Calculated properties

Sc₂Rh₅ZnSi₂ in P4/mbm by DFT-r2SCAN -> Sc 3d projected DOS at the Fermi level (states/eV per Sc atom) 0.21, Rh 4d projected DOS at the Fermi level (states/eV per Rh atom) 0.14, Zn 3d projected DOS at the Fermi level (states/eV per Zn atom) 0.004, Si 3p projected DOS at the Fermi level (states/eV per Si atom) 0.084
Ag3FeF7 in Cm by r2SCAN+U -> valence-band hole effective mass at an angle of 16° to a 4.8 m_e, m*h,b 9.0 m_e, effective hole mass along a direction tilted 16° from the normal to the a–b plane 20 m_e
SrIr₂Ge₂ in I4/mmm by DFT-r2SCAN -> reflectivity (450 nm) 41 %, reflectivity (550 nm) 40 %, reflectivity (633 nm) 44 %, reflectivity (650 nm) 46 %
CeTeSe in Immm by r2SCAN+rVV10 -> energy above the hull (EAH) 0.0 meV per atom, cohesive energy 4.94 eV atom⁻¹, theoretical density 6.52 g cm⁻³, ΔHf (incl. SOC) -1.751 eV atom⁻¹, density of states at the Fermi level with spin-orbit coupling 0.92 per eV per atom
ordered Ta₀.₇₅Nb₀.₂₅W₀.₅Mo₀.₅ in I4mm by MACE-MPA-0 (machine-learned potential) -> isotropic aggregate VS 2.405 km s⁻¹, Debye temperature from elastic constants 313.6 K
SrCoGe in Pnma by DFT-r2SCAN -> CBM effective mass 1.60 m_e
ZrIn₂Si in I4/mmm by PET-OMat-S (machine-learned potential) -> lowest ω_opt(Γ) (< 0 if imaginary) 21.70 cm⁻¹
Pt₂Si (diplatinum silicide) in I4/mmm, Ag as a dilute alloying solute by DFT-r2SCAN (remark: it replaces Pt; with a chemical potential of -0.92 eV for the replaced atom) -> solution enthalpy referenced to the pure solute element 0.89 eV
W₂MoSnC₄ in P3m1 by PET-OMat-S (machine-learned potential) -> lowest ω_opt(Γ) (< 0 if imaginary) 30.10 cm⁻¹
SrAu₃Bi₃ in P6₃/m by r2SCAN+rVV10 -> volume-normalized absorption cross section of a small nanosphere in water (400–700 nm) 14 μm²/μm³, volume-normalized absorption cross section of a small nanosphere in water (700–1350 nm) 4.5 μm²/μm³
CaRhAl₅ in P4/mmm, Na replacing Ca, site fraction 1/4 by TM (remark: doubtful: it includes the strain energy of another functional's geometry) -> substitutional energy 1.58 eV
xenotime thulium phosphate, evaluated at temperature T = 300 K by DFT-r2SCAN -> grain-interior phonon thermal conductivity parallel to a at 100 nm grain size 8.0 W m⁻¹ K⁻¹, intragranular κ_lat along the b axis (grain size 100 nm) 8.0 W m⁻¹ K⁻¹, lattice thermal conductivity κL of an individual 100 nm crystallite along the c axis 9.9 W m⁻¹ K⁻¹
TlNbB₂O₆ in Pna2₁ by DFT-r2SCAN -> electron effective mass along a 0.92 m_e, conduction-band effective mass along b 1.2 m_e, effective electron mass in the c direction 1.5 m_e
RbNa₂Pa₂O₇ in I4/mmm by DFT-r2SCAN -> closest Pa–O contact distance 2.03 Å, closest Na–O contact distance 2.31 Å, closest Rb–O contact distance 3.09 Å
Ta₇Fe₆B₈ in P6/m by DFT-r2SCAN -> cell volume per atom 10.7 Å³/atom
Co₄MnS₈ in C2/m, evaluated at temperature T = 600 K by DFT-r2SCAN -> wavenumber below which vibrational modes carry 50% of the heat current 81 cm⁻¹, wavenumber below which vibrational modes carry 90% of the heat current 158 cm⁻¹
GaAlNP in P3m1, -2.25% [112̄0] uniaxial strain by DFT (LDA) -> lowest ω_opt(Γ) (< 0 if imaginary) 66.87 cm⁻¹
TeO₃ (tellurium trioxide) in Pnna by GW (G₀W₀@r2SCAN) -> theoretical bandgap 4.00 eV [expt.: TeO3 (VF3-type rhombohedral (phase I, beta-TeO3), R-3c): band gap = 3.25 eV (powder)]
SrP₂O₆ (strontium metaphosphate) in P2₁/c by DFT-HSE06 -> theoretical bandgap 7.52 eV [expt.: SrP2O6 (amorphous): optical gap = 6.8 eV (metaphosphate glass, thin sample, edge at 180 nm, VUV transmission edge)]
amorphous Hf₀.₇B₀.₃O₁.₅₉N₀.₁₈/GaN insulator-semiconductor interface by dielectric-dependent PBE0 (remark: a learned potential made the glass) -> theoretical Eg (insulator) 5.708 eV
CuInSb in Fmmm by DFT-PBEsol -> theoretical bandgap 0.00 eV
Ge(100)–PtGa₂ interface by r2SCAN with HSE06 band edges (remark: this method failed its lab check) -> Schottky barrier to the conduction band 0.70 eV, Schottky barrier to the valence band -0.05 eV
MnH2Cl2 in C2/m by r2SCAN+U+rVV10 -> occupation n_3d per Mn atom 5.2, DOS-weighted average of E − E_VBM over occupied Mn 3d states -2.81 eV, occupation n_1s per H atom 1.0, DOS-weighted average of E − E_VBM over occupied H 1s states -3.67 eV, occupation n_3p per Cl atom 5.6, DOS-weighted average of E − E_VBM over occupied Cl 3p states -2.60 eV
Fe(C3H6O)2(SCN)2 in P-1 by r2SCAN+rVV10 -> net magnetic moment μ 0.15 Bohr magnetons per atom